Computed values

r2SCAN+rVV10 predicts that Ge(110) [Fd3̄m] covered by Si₃N₄(101̄0) [P6₃/m] has a work of separation of 2.12 J/m², a shortest distance across of 1.90 Å and an interface dipole of 1.47 eV.

r²SCAN gives CaCrC in P63/mmc (remark: the magnetic order is undecided) a net moment of 0.0 μB per atom.

optB88-vdW gives I₂OOs in Immm, #71 a lowest optical phonon at the zone centre (negative if imaginary) of 61.58 cm⁻¹.

r²SCAN predicts that Ag₈Au₂Pt in Immm, #71 has a resistivity times mean free path along worst axis of 14.4 ×10⁻¹⁶ Ω m².

r²SCAN gives V2MnRu5 in I4/mmm a width of hyperbolic range of 0.00 eV and a mean interband ε2 from 800 to 2500 nm of 66.

r2SCAN+rVV10 predicts that Ru(0001) [P6₃/mmc] covered by W₂B(211) [I4/mcm] has a work of separation of 5.78 J/m², a shortest distance across of 2.14 Å and a contact potential of -0.301 eV.

r²SCAN gives C₃Ge₃Ta₂Zr₄ in C2/c, #15 a calculated band gap of 0.0 eV.

r²SCAN predicts that CMo₂ in P3̄m1, #164 has a resistivity from phonons at 300 K (in the basal plane) of 15.25 μΩ cm, a resistivity from phonons at 300 K (along c) of 9.050 μΩ cm, an electron-phonon coupling constant λ of 0.493 and an electrons' mean free path at 300 K of 6.465 nm. Measurements on CMo2 (Pbcn) find an electron–phonon coupling constant of 0.51 (polycrystal, by McMillan's formula, inverted McMillan formula). Measurements on CMo2 (hexagonal, P63/mmc) find a resistivity of 71 μΩ cm and a resistivity of 41 μΩ cm (single crystal, along c, approximate, annealed at 2200 C for 4 h).

HSE predicts that the Sn–Mg complex (Sn_C–Mg_C) in diamond (C) has a net spin moment (charge +2) of 2 μB, a net spin moment (charge +1) of 1 μB, a net spin moment (charge 0) of 0 μB, a net spin moment (charge -1) of 1 μB and a net spin moment (charge -2) of 0 μB.

HSE predicts that F₉FrHg₃ in P6/mmm, #191 has a calculated band gap with spin-orbit coupling of 0.00 eV.

HSE predicts that In₂O₃ in R3̄, #148 has an energy of formation of -1.6 eV per atom. Measurements on In2O3 (Ia-3) find a formation enthalpy of -221.3 kcal/mol, or -1.919 eV/atom (298 K).

r2SCAN+rVV10 gives C6H16Ag2Br4N2 in P21/c a shear modulus of 7.0 GPa, a Young's modulus of 18.4 GPa, a Poisson ratio of 0.32, a density of 3.10 g/cm³, a hydrostatic bulk modulus of 16.0 GPa and a universal anisotropy index of 0.71.

rev-vdW-DF2 predicts that GeAsS3 in C2/m (on the lattice of SiAsS3) has a hole mass (harmonic mean over directions) of 1.085 m_e and a median energy of the optical transitions of 3.731 eV.

r²SCAN predicts that Fe₂O₉Sr₃Ti in P4/mmm, #123 (-0.8% uniaxial strain along [110]) has a lattice constant a of 3.853 Å, a lattice constant c of 11.61 Å, a density of 5.458 g/cm³, a mean distance to the nearest neighbour of 2.080 Å, a shortest distance from Ti to its first shell of neighbours of 1.926 Å and a longest distance from Ti to its first shell of neighbours of 1.971 Å.

r2SCAN+U predicts that IrMn₂O₆ in Pm, #6 has a volume of 13 Å³ per atom.

r²SCAN gives ordered ZnS₀.₂Se₀.₈ in R3m, #160 (+1.2% biaxial strain in the (11-20) plane) an energy relative to the unstrained cell of 2.534 meV/atom and a mean in-plane stress, positive in tension of 1.517 GPa.